First ionisation energy
- P: 1012 kJ/mol
- S: 1000 kJ/mol